Computed values

At the DFT (r2SCAN) level, BiSn2Te2 (bismuth tin telluride) (space group I4/mmm, no. 139) shows an atomic volume of 33 Å³ per atom. Experimentally, unstrained LiBaF3 (Pm-3m) has a density of 5.24 g/cm³ (single crystal). At the DFT (PBEsol) level, inverse perovskite lithium barium fluoride (+3% [001] uniaxial strain) shows a density ρ of 5.321 g/cc, a mean nearest-neighbour distance of 2.141 Å, a shortest F–neighbor distance in the first coordination shell of 1.963 Å, a longest F bond length in the first coordination shell of 2.037 Å and a ⟨ε_⊥⟩ of -0.717 %. When unstrained NbB2 (P6/mmm) is measured, the electron–phonon coupling constant is 0.36 (polycrystal, by McMillan's formula, McMillan formula from calorimetric Tc and Debye temperature). According to DFT (PBEsol), AlB2-type niobium diboride (+2% biaxial strain parallel to (11-20), zero out-of-plane strain) has a lowest optical phonon frequency at Γ (imaginary shown as negative) of 388.2 cm⁻¹, an electron-phonon coupling strength λ of 0.771 and a conduction-electron mean free path at room temperature of 6.211 nm. At the DFT (r2SCAN) level, CeIr2Pt2B4 (space group P-4) shows a density ρ of 13.18 g/cc and an atomisation energy per atom of 6.61 eV/atom. According to DFT (r2SCAN), WCsO3F (space group Pmn21, no. 31) has a total magnetic moment per atom of 0.0 μB/atom. According to r2SCAN, of the electrons alone, at long wavelengths, Cs4CaF6 (cesium calcium fluoride) (space group R-3c, no. 167) has a n of 1.497 and an optical anisotropy Δn of 0.007. Experimentally, ZnS (F-43m) has a band gap of 3.7 eV (sphalerite, 0 K). At the DFT (PBEsol) level, zinc-blende ZnS shows a calculated VBM–CBM gap of 2.1 eV. At the r2SCAN+rVV10 level, WPI (space group P-6m2, no. 187) shows a density of states at the Fermi level of 0.570 states/eV per atom. According to DFT (r2SCAN), CsCu2Se2 (cesium copper selenide) (space group Pmm2, no. 25) has a formation enthalpy of -0.5 eV/atom. According to EAM (force field), intermetallic CuAl6 (space group R-3, no. 148) has an atomic volume of 16 Å³ per atom. According to DFT (r2SCAN), CsCl-type CaPd (space group Pm-3m) has a flat-surface solar absorptance of 31 %, a −ε_1/ε_2 at 633 nm of 1.54, a power reflection coefficient at 633 nm of 75 % and a luminous transmittance in daylight (10 nm film) of 50 %. At the r2SCAN+rVV10 level, gamma-zirconium monohydride shows a total magnetic moment per atom of 0.0 μB/atom. At the DFT (r2SCAN) level, CsRuSiO5 (space group P4/nmm) shows a density ρ of 3.70 g/cc and an atomisation energy per atom of 5.11 eV/atom. At the isotropic Eliashberg theory in PBEsol level, Na2PdH2 (sodium palladium hydride) (space group I4/mmm, no. 139) shows a superconducting critical temperature T_c from the isotropic Eliashberg equations of 0.0 K. According to DFT (r2SCAN), KCuZrTe3 (potassium copper zirconium telluride) (space group Cmcm, no. 63) (temperature: 300, doping: 20) has an n-type Fermi surface complexity factor N_v*K* at 10²⁰ cm⁻³ and 300 K of 9.2, an n-type power factor anisotropy at room temperature (best-axis peak over worst-axis value at the same doping) of 1000, a N_v*K* for holes (p = 10²⁰ cm⁻³, T = 300 K) of 2.6 and a dual-sign Seebeck coefficient at room temperature of 0 μV K⁻¹. At the r2SCAN+U level, antimony pentafluoride (space group Cmc21, no. 36) shows a density ρ of 3.58 g/cc. According to r2SCAN+rVV10, KNi2Se2 (potassium nickel selenide) (space group I4/mmm, no. 139) has a transparency bandwidth above the lowest plasmon energy of 0.67 eV, a spectral width of the hyperbolic region of 0.23 eV, a C* value in CIELAB colour space of 12, a CIE 1976 lightness (L*) of 62, an a* of -5 and a b* component in CIE L*a*b* color space of -11. According to DFT (r2SCAN), BaBeH4 (barium beryllium hydride) (space group P42/nmc, no. 137) has a density ρ of 3.24 g/cc and an atomisation energy per atom of 3.05 eV/atom. At the hybrid DFT (HSE06) level, Sr3GaN3 (strontium gallium nitride) (space group P63/m, no. 176) shows a calculated smallest direct band-gap energy E_g,dir of 1.53 eV. According to r2SCAN+rVV10, TlInCl6 (thallium indium chloride) (space group P312, no. 149) has a density ρ of 4.07 g/cc, an E_hull (compound itself excluded from the hull) of 4 meV per atom and an atomisation energy per atom of 2.80 eV/atom. According to rVV10, a two-dimensional structure of TaSTe (space group R3m, no. 160) (2-layer) has an energy of cleavage of 0.5 J/m². According to PBE+D3(BJ), a sheet of Bi2Sb2S3Te3 (space group Cm) (2 layers) has a calculated lowest direct band-gap energy E_dir of 0.485 eV. In experiments on GaP0.5As0.5 (alloy, F-43m), the smallest direct gap is 2.04 eV (polycrystal, 1e+17 carriers per cm³, 300 K, electroreflectance). At the GW (G0W0 from PBE) level, Ga2PAs (space group P3m1, no. 156) (under biaxial strain of +1.6% in the (0001) plane) shows a calculated lowest direct band-gap energy E_dir of 1.126 eV. At the SCAN level, calcite (calcium carbonate) shows a calculated lowest direct band-gap energy E_dir of 5.796 eV.